Simulation summary

- monoclinic K2Cu3ZnP3O12F [P21/m]: r²SCAN+U V/N 13 Å^3/atom; vs experiment: volume 12.63 Å³/atom (293 K, diffraction)